DFT results

Cd2PbS3 (I-4m2) by PET-MAD-S 1.6 (machine-learned potential) (remark: without LO-TO splitting) -> highest zone-center phonon frequency 275 cm⁻¹
L1₁-ordered CuPt, +4.5% [0001] uniaxial strain by DFT (LDA) (remark: without LO-TO splitting) -> highest zone-center phonon frequency 222 cm⁻¹
hexagonal close-packed Ag by DFT-PBEsol (remark: without LO-TO splitting) -> highest zone-center phonon frequency 178 cm⁻¹
Ruddlesden-Popper Zn2K3F7 by DFT-r2SCAN (remark: without LO-TO splitting) -> highest zone-center phonon frequency 437 cm⁻¹
In2S3 (I41/amd) by r2SCAN+rVV10 (remark: without LO-TO splitting) -> highest zone-center phonon frequency 372 cm⁻¹ [measured: highest zone-centre phonon = 367 cm⁻¹ (tetragonal defect spinel, Raman scattering)]
monoclinic PbC4O4 (C2/m) by r2SCAN+rVV10 (remark: without LO-TO splitting) -> highest zone-center phonon frequency 1796 cm⁻¹
hexagonal LiISe3 (P6_3) by DFT-PBEsol (remark: without LO-TO splitting) -> highest zone-center phonon frequency 456 cm⁻¹
cubic Ni2LiSi (Fm-3m) by DFT-PBEsol (remark: without LO-TO splitting) -> highest zone-center phonon frequency 519 cm⁻¹
tetragonal ReRbO4 (I4_1/amd) by DFT-r2SCAN (remark: without LO-TO splitting) -> highest zone-center phonon frequency 1006 cm⁻¹
tetragonal Co3Mn (P4/mmm) by PET-OMat-S (machine-learned potential) (remark: without LO-TO splitting) -> highest zone-center phonon frequency 260 cm⁻¹
3R-AlCuO2 by DFT-r2SCAN (remark: without LO-TO splitting) -> highest zone-center phonon frequency 773 cm⁻¹ [measured: highest zone-centre phonon = 773 cm⁻¹ (delafossite 3R, powder, 300 K, Raman spectroscopy)]
antifluorite SnMg2, +3% equibiaxial strain in (001) by optB88-vdW (remark: without LO-TO splitting) -> highest zone-center phonon frequency 246 cm⁻¹ [measured: unstrained SnMg2 (antifluorite, Fm-3m): highest zone-centre phonon = 221 cm⁻¹ (ceramic, 300 K, Raman spectroscopy)]